When Fe2MnTi3 (P4/mmm, No. 123) is calculated with SevenNet-l3i5 (machine-learned potential), the formation energy per atom is -0.5 eV per atom. We ran DFT (r2SCAN) on BaCuPdSi (R3m, No. 160) and found that its V_zz at the Ba nucleus is -18.9 ×10²¹ V/m², its Ba quadrupolar asymmetry parameter η_Q is 0.00, its Ba quadrupolar coupling constant C_Q (absolute value) is 108 MHz, its highest NQR transition frequency for Ba is 53.9 MHz, its V_zz at the Pd nucleus is 11.5 ×10²¹ V/m² and its Pd quadrupolar asymmetry parameter η_Q is 0.00. When O6PbRaSi2 (Cmcm, No. 63) is calculated with DFT (r2SCAN), the VB1–VB2 splitting is 0.00 eV. When AgF6LiPb2 (R-3, No. 148) is calculated with DFT (r2SCAN), the formation energy relative to the convex hull is 30 meV atom⁻¹, the cohesive energy (E_coh) is 3.91 eV per atom, the ρ_calc is 7.28 g cm⁻³ and the E_form (SOC) is -2.299 eV per atom. We ran DFT (r2SCAN) on a (10-14)-oriented ordered MgSe0.5S0.5 surface (R-3m, No. 166) and found that its VBM depth below vacuum is 5.3 eV. When Ag4TeO5 (C2/c) is calculated with DFT (r2SCAN), the atomic volume is 14 Å³/atom. We ran DFT (r2SCAN) on AlAuHf (P-6m2, No. 187) and found that its lowest zone-center optical phonon frequency (negative if imaginary) is 78.03 cm^-1. We ran DFT (r2SCAN) on AlSb (P6_3/mmc, No. 194) and found that its atomic volume is 23 Å³/atom. Experimentally, AlSb (F-43m) has a volume of 28.86 Å³/atom (diffraction). We ran r2SCAN+U on Suzuki-type Cl8MnNa6 and found that its vibrational free energy at 50 K is 28 meV atom⁻¹, its vibrational free energy at 100 K is 24 meV atom⁻¹, its vibrational free energy at 200 K is 4 meV atom⁻¹, its vibrational free energy at 298 K is -28 meV atom⁻¹, its vibrational free energy at 600 K is -167 meV atom⁻¹ and its vibrational free energy at 1000 K is -411 meV atom⁻¹. We ran DFT (r2SCAN) on MnFe7 (I4/mmm) (remark: metallic, and in good metals electrons carry most of the heat) and found that its B/G ratio is 2.22, its longitudinal wave speed c_L is 5.77 km/s, its speed of sound (transverse waves) is 3.06 km/s, its mean sound speed is 3.42 km/s, its Debye temperature is 443 K and its minimum lattice contribution to the thermal conductivity is 1.3 W/mK. When Ca3MgO4 (Cmmm, No. 65) is calculated with DFT (r2SCAN), the DOS effective mass m_d* of the conduction band is 0.69 mₑ, the conduction-band effective DOS at room temperature is 1.5e+19 per cm³, the energy offset of the second conduction band from the first is 0.21 eV, the m_h* is 1.5 mₑ, the hole density-of-states effective mass is 2.9 mₑ and the valence band effective density of states N_v at room temperature is 1.2e+20 per cm³. We ran r2SCAN+rVV10 on amorphous SiO2-Li2O-B2O3 (molar ratio 89.5:6.6:3.9) (remark: a learned potential made the glass) and found that its density d is 2.25 g cm⁻³. When Al2Ge2La (P-3m1, No. 164) is calculated with DFT (r2SCAN), the atomic volume is 22 Å³/atom. In the lab, it shows a volume of 22.43 Å³/atom (diffraction). When the nitrogen vacancy (V_N) in Al2C3N6 (R-3c, No. 167) (assuming phase equilibrium with the bulk decomposition products) is calculated with r2SCAN with HSE06 band edges (remark: further charges may be stable), the charge-state +1 formation energy (E_F at the VB maximum) is -0.11 eV and the charge-state 0 formation energy (E_F at the VB maximum) is 3.08 eV. We ran DFT (r2SCAN) on Sr2Cu4AgGe3 (P-4m2) and found that its Re(ε) at 633 nm is -6.4 and its ε″(633 nm) is 13. When CuMn2Pd5 (I4/mmm, No. 139) is calculated with DFT (r2SCAN), the K_0 is 161 GPa. When Au2CNTa4 (P-3m1, No. 164) is calculated with DFT (r2SCAN), the Ta 5d orbital occupancy per atom is 3.7, the centroid of the occupied Ta 5d PDOS (E_F = 0) is -3.37 eV, the Au 5d orbital occupancy per atom is 9.5, the centroid of the occupied Au 5d PDOS (E_F = 0) is -4.99 eV, the C 2p orbital occupancy per atom is 3.3 and the centroid of the occupied C 2p PDOS (E_F = 0) is -5.14 eV. We ran PET-MAD-S 1.6 (machine-learned potential) on MoSiV2 (Ama2, No. 40) and found that its atomic volume is 13 Å³/atom. When Au4Pd3Zn2 (C2/m, No. 12) is calculated with DFT (r2SCAN), the interband contribution to ε_2 at 0.5 eV is 66, the interband contribution to ε_2 at 0.75 eV is 41, the interband contribution to ε_2 at 1 eV is 33, the interband contribution to ε_2 at 1.25 eV is 25, the interband contribution to ε_2 at 1.5 eV is 20 and the interband contribution to ε_2 at 2 eV is 16. When Ag4Y3Zn2 (Amm2, No. 38) is calculated with DFT (r2SCAN), the V_zz at the Zn nucleus is -0.89 ×10²¹ V/m², the Zn quadrupolar asymmetry parameter η_Q is 0.13, the Zn quadrupolar coupling constant C_Q (absolute value) is 2.62 MHz and the highest NQR transition frequency for Zn is 0.783 MHz. We ran DFT (r2SCAN) on AsMo (P-6m2, No. 187) and found that its V_zz at the Mo nucleus is 0.65 ×10²¹ V/m², its Mo quadrupolar asymmetry parameter η_Q is 0.00, its Mo quadrupolar coupling constant C_Q (absolute value) is 0.348 MHz, its highest NQR transition frequency for Mo is 0.104 MHz, its V_zz at the As nucleus is -1.68 ×10²¹ V/m² and its As quadrupolar asymmetry parameter η_Q is 0.00. When an isolated sheet of I6Mg2Mn (P-31m, No. 162) (1 layer thick) is calculated with HISS, the conduction band minimum below the vacuum level is 2.6 eV. We ran DFT (r2SCAN) on Ba7Cl2O15Ru4 (R-3m, No. 166) and found that its avg. Bader charge (Ba) is 1.61 e, its avg. Bader charge (Ru) is 1.90 e, its avg. Bader charge (O) is -1.15 e and its avg. Bader charge (Cl) is -0.84 e. When BaS (P6_3/mmc, No. 194) is calculated with DFT (r2SCAN), the lowest zone-center optical phonon frequency (negative if imaginary) is 77.57 cm^-1, the lattice thermal conductivity (κ_xx + κ_yy + κ_zz)/3 at room temperature is 4.768 W/mK, the lattice contribution to the thermal conductivity normal to the c axis at room temperature is 4.576 W/mK, the phonon thermal conductivity along the c-axis at room temperature is 5.152 W/mK and the isotropic average of the lattice thermal conductivity tensor at room temperature in the absence of isotopic disorder is 4.791 W/mK. When rutile VO2 (P42/mnm) (at 4.5 GPa) is calculated with DFT (r2SCAN), the lowest zone-center optical phonon frequency (negative if imaginary) is -277.9 cm^-1. When As2BaLi4 (R-3m, No. 166) is calculated with DFT-LDA (remark: doubtful: it includes the strain energy of another functional's geometry), the formation energy per atom is -0.9 eV per atom. When Sc3NiAu2Zn3 (P-62m) is calculated with DFT (r2SCAN), the abs. cross section per particle volume (small sphere in water, 400–700 nm) is 19 μm²/μm³ and the abs. cross section per particle volume (small sphere in water, 700–1350 nm) is 5.9 μm²/μm³. When Cs2H6Sn (P-3m1, No. 164) is calculated with OFR2, the atomic volume is 17 Å³/atom. When Mg2MnN2 (C2/m) is calculated with DFT (r2SCAN), the DOS effective mass m_d* of the conduction band is 2.4 mₑ, the conduction-band effective DOS at room temperature is 9.3e+19 per cm³, the splitting between the lowest CB and the next like-spin CB is 1.64 eV, the m_h* is 1.2 mₑ, the hole density-of-states effective mass is 2.2 mₑ and the valence band effective density of states N_v at room temperature is 8.3e+19 per cm³. When Ba6BiBr3Se2 (C2/m, No. 12) is calculated with r2SCAN+rVV10, the V_zz at the Bi nucleus is 7.36 ×10²¹ V/m², the Bi quadrupolar asymmetry parameter η_Q is 0.07, the Bi quadrupolar coupling constant C_Q (absolute value) is 75.1 MHz, the highest NQR transition frequency for Bi is 12.5 MHz, the V_zz at the Se nucleus is 2.72 ×10²¹ V/m² and the Se quadrupolar asymmetry parameter η_Q is 0.06. When EuTi(BO3)2 (R-3) is calculated with DFT (r2SCAN), the V_zz at the O nucleus is 5.41 ×10²¹ V/m², the O quadrupolar asymmetry parameter η_Q is 0.98, the O quadrupolar coupling constant C_Q (absolute value) is 3.35 MHz and the highest NQR transition frequency for O is 0.889 MHz. When SrGd2O4(001) grown on Sc4C3(110) is calculated with r2SCAN+rVV10 with HSE06 band edges (remark: 4f levels left out), the valence band offset of the film with respect to the substrate is -3.67 eV and the conduction band offset of the film with respect to the substrate is 0.451 eV.